Computed values

PET-OMat-S+D3(BJ) (machine-learned potential) gives a sheet of 1T-SnSe$_{2}$ (2-layer slab) a cleavage energy of 0.39 J/m2.
r²SCAN gives AgTh$_{2}$Si$_{3}$ in P$\bar{6}$m2, no. 187 an E$_{form}$ of -0.62 eV per atom.
r2SCAN+U gives CaY2V2O8 in P-421m an E$_{form}$ of -3.20 eV per atom.
GGA-PBEsol gives Ti$_{2}$CS in P6$_{3}$/mmc, no. 194 ((0001) in-plane biaxial strain of -2%) a perpendicular strain ε$_{⊥}$ along the (0001) normal of 1.214 %.
GGA-PBEsol gives InCuAu in F$\bar{4}$3m, no. 216 a wavenumber of the lowest-lying optical phonon at the Brillouin zone centre (negative if imaginary) of 116.4 cm^-1.
HSE gives Sn$_{2}$Lu$_{2}$O$_{7}$ in Fd$\bar{3}$m, no. 227 an E$_{form}$ of -2.61 eV per atom.
GGA-PBEsol predicts that delafossite AlCuO$_{2}$ in R$\bar{3}$m, no. 166 ((0001) in-plane biaxial strain of +1%) has a unit cell dimension a of 2.879 angstrom, a c-axis lattice parameter of 16.87 angstrom, a crystallographic density D$_{x}$ of 5.040 g/cm3, a mean distance to the closest neighbouring atom of 1.870 angstrom, a minimum distance from Cu to its nearest neighbors of 1.853 angstrom and a longest Cu bond length in the first coordination shell of 1.853 angstrom. When unstrained AlCuO2 (delafossite, R-3m) is measured, a = 2.858, c = 16.958 Å. When unstrained AlCuO2 (rhombohedral, R-3m) is measured, the density is 5.104 g/cm³ (X-ray).
HSE gives PbTe in P6$_{3}$/mmc, no. 194 a computed band gap E$_{g}$ of 0.39 eV. As measured, PbTe (Fm-3m) has a band gap of 0.31 eV (direct).
GGA-PBEsol gives RuCuAl2 in P4/mmm an E$_{form}$ of -0.51 eV per atom.
r2SCAN+D4 gives SbSCl$_{9}$ in C2/m, no. 12 a computed direct band gap of 2.13 eV.
HSE gives AlLi$_{3}$Se$_{3}$ in P222$_{1}$, no. 17 a computed direct band gap of 3.80 eV.
GGA-PBE predicts that SnS$_{2}$O$_{7}$ in P2$_{1}$, no. 4 has a crystallographic density D$_{x}$ of 2.51 g/cm3, a decomposition energy (negative if stable) of 24 meV per atom and an E$_{coh}$ per atom of 4.38 eV per atom.
r2SCAN+rVV10 predicts that InHg$_{2}$Se$_{3}$I in C2/m, no. 12 has a net spin moment of 0.00 Bohr magnetons per atom.
optB88-vdW predicts that a sheet of 1T-TiSe$_{2}$ in P$\bar{3}$m1, no. 164 (1L) has a cleavage energy of 0.41 J/m2.
GGA-PBEsol gives a (001)-oriented Pb$_{3}$S$_{2}$Se surface in Immm, no. 71 (slab thickness = 19.0 Å) a mean distance to the closest neighbouring atom of 2.862 angstrom, a vertical distance between the film's topmost and bottommost nuclei of 16.79 angstrom and a shortest interatomic distance of 2.783 angstrom.
an optimally tuned hybrid (PBE-based) gives Au$_{3}$K$_{3}$P$_{2}$ in R$\bar{3}$m, no. 166 a tuned percentage of short-range HF exchange of 20.0 % and a Wannier spread Ω of the orbital used for tuning of 3.72 Å².
HSE predicts that Pt$_{2}$K$_{3}$RbC$_{4}$ in P$\bar{3}$m1, no. 164 has a computed direct band gap of 1.70 eV.
LDA predicts that GaBAs$_{2}$ in P$\bar{4}$m2, no. 115 ((001) in-plane biaxial strain of +1.2%) has a computed direct gap E$_{g}$,dir of 0.559 eV.
rev-vdW-DF2 predicts that HgPb$_{2}$O$_{2}$Br$_{2}$ in C2/m, no. 12 has a volume per atom of 23.5 Å^3/atom.
r²SCAN predicts that PtBe4Al in F-43m has an E$_{form}$ of -0.47 eV per atom.
HSE gives LiTaO3 in R-3c a computed band gap E$_{g}$ of 4.84 eV. In the lab, LiTaO3 (R3c) shows a band gap of 4.8 eV (powder, UV-vis diffuse reflectance).
PBEsol+D3 predicts that Cd2HgS3 in I-4m2 has a volume per atom of 24.0 Å^3/atom.
GGA-PBEsol predicts that BeZn2S2Se in P3m1 (+3% biaxial strain in the (0001) plane) has a wavenumber of the lowest-lying optical phonon at the Brillouin zone centre (negative if imaginary) of 54.05 cm^-1.
r2SCAN+rVV10 gives Sn$_{2}$Sr$_{3}$GeTe$_{6}$ in Pm, no. 6 a net spin moment of 0.00 Bohr magnetons per atom.